Simulation summary

## Zn₃Cu₂ (space group Fdd2, No. 43), (1 0 0) surface, 8.7 Å thick
r2SCAN meta-GGA results
average nearest-neighbor distance ⟨dNN⟩: 2.476 Å
geometric slab thickness excluding atomic radii: 7.091 Å
separation of the closest pair of atoms: 2.464 Å

## Ag₄LiCl₅ (space group I4/m, No. 87)
DFT (PBEsol) results
hole effective mass (harmonic mean over directions): 1.109 m_0
G_VRH: 9.22 GPa
E_VRH: 26.07 GPa
c11: 65.92 GPa
c12: 42.99 GPa

## AlIr₂Co₂Ti₂Mg (space group P-4m2, No. 115)
r2SCAN meta-GGA results
abs(m_spin) on Co (SOC): 1.27 Bohr magnetons

## Hf₄GeSb₇ (space group Pm, No. 6)
r2SCAN meta-GGA results
elastic stiffness constant C44: 50.8 GPa
elastic stiffness constant C55: 62.7 GPa
elastic stiffness constant C66: 83.9 GPa
elastic stiffness constant C15: -1.6 GPa
elastic stiffness constant C25: -3.6 GPa
elastic stiffness constant C35: 2.9 GPa

## NiCaPN, film, in (100) orientation,, ≈7-Å-thick layer, indices in the ordered crystal's lattice basis
r2SCAN meta-GGA results
near-Fermi-level density of states (DOS, window half-width ≈ 0.2 eV): 0.410 states/eV per atom

## Hg₂Cd₃SeTe₄ (space group Imm2, No. 44)
r2SCAN+D3(BJ) results
formation enthalpy: -0.40 eV atom⁻¹

## quadruple perovskite Mn₄Cu₃TmO₁₂ (space group Im-3, No. 204)
r2SCAN+U results
shortest Mn–O bond length: 1.91 Å
shortest Cu–O bond length: 1.96 Å
shortest Tm–O bond length: 2.50 Å

## Zn2O(SO4) (space group C2/m)
r2SCAN meta-GGA results
formation enthalpy: -1.57 eV atom⁻¹

## Ba₆N₃ClF₂ (space group P-3m1, No. 164)
r2SCAN+rVV10 shifted to the HSE06 gap results
theoretical excess of the optical onset over the energy gap: 0.26 eV
direct optical absorption onset E_onset at 10 μm⁻¹: 2.96 eV
α_dir(589 nm): 0.96 per μm
limiting efficiency of a 0.5-micrometre-thick solar cell based on the direct absorption spectrum: 19.7 %

## HgCu4 (space group I4/m)
PBEsol+D3 results
near-Fermi-level density of states (DOS, window half-width ≈ 0.2 eV): 0.286 states/eV per atom

## C₁₅H₁₅ClF₃NO₃S (space group P-1, No. 2)
r2SCAN+rVV10 results
average net Bader charge per C atom: 0.37 e
average net Bader charge per H atom: 0.09 e
average net Bader charge per O atom: -1.20 e
average net Bader charge per N atom: -1.33 e
average net Bader charge per S atom: 0.32 e
average net Bader charge per Cl atom: -0.23 e

## CdHgS₂ (space group P-4m2, No. 115), temperature: 300, grain: 50
Boltzmann equation in PET-OMAD, on a structure that the potential relaxed and DFT didn't results
orientationally averaged lattice thermal conductivity κ_lat with grain-boundary scattering (d = 50 nm, T = 300 K, ML potential, BTE): 1.20 W/(m·K)

## ZnIrSc₂ (space group P4/mmm, No. 123)
r2SCAN meta-GGA results
density of states at the Fermi energy including spin-orbit interaction: 0.54 per eV per atom
binding energy per atom relative to free atoms (SOC included): 4.73 eV atom⁻¹

## ZrTaNb4 (space group C2/m)
r2SCAN meta-GGA results
electric field gradient Vzz at Zr: 4.11 ×10²¹ V/m²
Zr-site field-gradient asymmetry parameter: 0.34
Zr quadrupolar coupling constant CQ (absolute value): 17.5 MHz
highest Zr NQR frequency: 5.13 MHz
electric field gradient Vzz at Ta: 6.34 ×10²¹ V/m²
Ta-site field-gradient asymmetry parameter: 0.61

## Fe₃Ge (space group Pm-3m, No. 221), [111] axis strained uniaxially by -3%
r2SCAN meta-GGA results
average volume per atom: 12.1 Å³ per atom
measured: unstrained Fe3Ge (P63/mmc): volume = 12.21 Å³/atom (diffraction)

## V₂MgO₆ (space group C2/c, No. 15), (1 0 0) surface, O-terminated, with O, V and O beneath
r2SCAN meta-GGA results
E_surf: 0.60 J/m²